First-principles data

With r2SCAN, we obtain for Zr₃IrPt₂Al₃ (P-62m, #189) a λ_dip (reflectance) of 400 nm and a minimum reflectance of the dip of 40 %. With r2SCAN, we obtain for HfZr2Pt4Sb4 (I-42m) (at 300 K) a Λ_median of heat-carrying phonons of 100 nm, a median v_g of heat-carrying phonons of 2.1 km/s and a median relaxation time of heat-carrying phonons of 35 ps. Calculations on Mg₅Pd₄Al (P4/mmm, #123) with r2SCAN yield an optical absorption per unit volume of a small spherical particle in water between 400 and 700 nm of 20 μm²/μm³ and an optical absorption per unit volume of a small spherical particle in water between 700 and 1350 nm of 3.0 μm²/μm³. With r2SCAN + SOC, we obtain for electrons in NH4La(SO4)2 (P21/m) (remark: The electrons are so heavy that they may hop rather than move in bands, which the calculation assumes) an absolute Seebeck coefficient S(T = 600 K) at doping level N = 1e+18 cm⁻³ of -871 μV/K, an absolute Seebeck coefficient S(T = 600 K) at doping level N = 1e+19 cm⁻³ of -673 μV/K, an absolute Seebeck coefficient S(T = 600 K) at doping level N = 1e+20 cm⁻³ of -474 μV/K and an absolute Seebeck coefficient S(T = 600 K) at doping level N = 1e+21 cm⁻³ of -274 μV/K. Calculations on inverse Heusler Fe₂NiSi with r2SCAN yield a square root of the per-axis mean-square displacement (MSD) of Fe at 298 K of 0.062 Å, a square root of the per-axis mean-square displacement (MSD) of Ni at 298 K of 0.068 Å and a square root of the per-axis mean-square displacement (MSD) of Si at 298 K of 0.068 Å. Calculations on C₁₃H₁₃N₃OS (P2₁, #4) with r2SCAN+rVV10 yield a formation energy from the elements of -0.08 eV per atom. With r2SCAN, we obtain for ordered Ba₀.₅Sr₁.₅CaMoO₆ (R3m, #160) a distance to the convex hull of 52 meV per atom, an atomisation energy per atom of 5.73 eV per atom and a crystallographic density D_x of 5.03 g/cm^3. With HSEsol, we obtain for NbWCu₂Rh₂ (Imm2, #44) a near-Fermi-level density of states (DOS, window half-width ≈ 0.2 eV) of 0.724 states/eV per atom. With r2SCAN, we obtain for Cu₂GeSe₃ (copper germanium selenide) (Cmc2₁, #36) a V/N of 21.6 Å3/atom. In experiments on Cu2GeSe3 (Cc), the volume is 21.48 Å³/atom (293 K, diffraction). With TASK, we obtain for Ba₂CrNbO₆ (Fm-3m, #225) (+1.6% uniaxial strain parallel to [111]) (remark: not the ground state; doubtful) a conduction-band effective mass of 0.49 mₑ. With r2SCAN, we obtain for BaPb₂IF₅ (P4/nmm, #129) a conduction-band effective mass of 0.46 mₑ. With r2SCAN, we obtain for YPdGe3 (P2/m) a Re ε_r at 633 nm wavelength of 2.7 and an imaginary relative permittivity (2nk) at 633 nm of 20. With PBEsol, we obtain for ordered Na₀.₅Li₀.₅H₃Si₂O₆ (Cc, #9) a hole conductivity effective mass (directional harmonic mean) of 7.386 mₑ, a G_VRH of 28.06 GPa, a Young's modulus (Voigt–Reuss–Hill average) of 68.42 GPa, a frequency of the highest optical mode at Γ in the computed cell of 3466 cm^-1, an E_mix (ref. NaH₃Si₂O₆ and LiH₃Si₂O₆, both Fdd2) of 0.087 meV per atom and a Hill-averaged Poisson ratio of 0.219. Calculations on C₁₀H₁₀O₄Te₂ (P-1, #2) with SG4 yield a hole conductivity effective mass (directional harmonic mean) of 1.298 mₑ. Calculations on the SrSb₂O₆(11-20) (P-31m)/TiS₃(10-1) (P2₁/m) heterointerface with r2SCAN+rVV10 with HSE06 band edges yield a valence band lineup (SrSb₂O₆ measured from TiS₃) of -3.40 eV and a conduction band lineup (SrSb₂O₆ measured from TiS₃) of 0.37 eV. Calculations on Y₂Pt₃PdAl₂ (P3m1, #156) with HSE06 yield a calculated E_g of 0.00 eV.